Computed values

LaY3O [P4/mmm, tetragonal]; MACE-MPA-0 (machine-learned potential); Voigt–Reuss–Hill shear modulus: 38.08 GPa; Young's modulus (Voigt–Reuss–Hill average): 94.19 GPa; Γ-point frequency of the computational cell's topmost phonon branch: 295.0 cm^-1; VRH Poisson's ratio: 0.237; polycrystalline longitudinal sound velocity: 4.525 km/s; S-wave velocity of the polycrystalline material: 2.658 km/s
SrCa2Ni9 [R-3m, rhombohedral]; r2SCAN; compression modulus: 111 GPa
double perovskite Ca2FeOsO6 [P21/c], (10-1) surface; r2SCAN+U; E_surf: 1.44 J/m^2
Sr3PCl3 [Pm-3m, cubic], cell parameters taken from Ca3PCl3; LDA; calculated band gap: 0.61 eV
BaPd2Sb2 [P2_1/m, monoclinic]; r2SCAN+rVV10; spectral width of the hyperbolic regime: 0.00 eV; mean imaginary dielectric constant ε₂ due to interband transitions at wavelengths of 800 to 2500 nm: 29
Si3N4(10-10) [P31c]/PbTiO3(110) [Pm-3m] heterojunction; r2SCAN+rVV10 with HSE06 band edges; valence band lineup (Si3N4 measured from PbTiO3): 0.690 eV; conduction band lineup (Si3N4 measured from PbTiO3): 4.13 eV
C9H6N2O5 [P-1, triclinic]; r2SCAN+rVV10; hole effective mass at 10° from the c axis: 5.8 mₑ; hole effective mass along a direction 15° from [110]: 9.2 mₑ; effective mass of holes at 21° to the a-axis: 13 mₑ
α-NdB3O6, C on the O site (C_O), 8f site at (0.1, 0.31, 0.99), most favorable growth conditions for the defect; r2SCAN with HSE06 band edges (remark: further charges may be stable); ΔE_f(q = +4) with the Fermi energy at the VBM: -4.49 eV; ΔE_f(q = +3) with the Fermi energy at the VBM: -2.75 eV; ΔE_f(q = +2) with the Fermi energy at the VBM: -1.64 eV; ΔE_f(q = +1) with the Fermi energy at the VBM: 1.18 eV; ΔE_f(q = 0) with the Fermi energy at the VBM: 4.25 eV; ΔE_f(q = -1) with the Fermi energy at the VBM: 7.38 eV
Ti3Ag [Pm-3n, cubic], biaxially strained by -3% in the (001) plane; PBEsol; V/N: 15.6 Å³ per atom [lab value: unstrained Ti3Ag (P4/mmm): volume 17.31 Å³/atom (diffraction)]
NdHO [P4/nmm, tetragonal]; r2SCAN; ω_LO,max: 1126 cm^-1
LaFe2PN [Cmcm, orthorhombic], Se on the P site (Se_P), 1 out of 6; r2SCAN (remark: doubtful: the cells may be in different spin or electronic states, so their differences needn't come from the stated change); total spin moment per cell: 29.59 Bohr magnetons
BiPO4 [P2_1/m, monoclinic]; r2SCAN shifted to the HSE06 gap + spin-orbit coupling; long-wavelength refractive index: 1.96; electronic contribution to the dielectric constant: 3.85; refractive index at a wavelength of 589 nm: 2.01; birefringence Δn at long wavelengths: 0.092; refractive-index anisotropy at 589 nm: 0.098; V-number: 28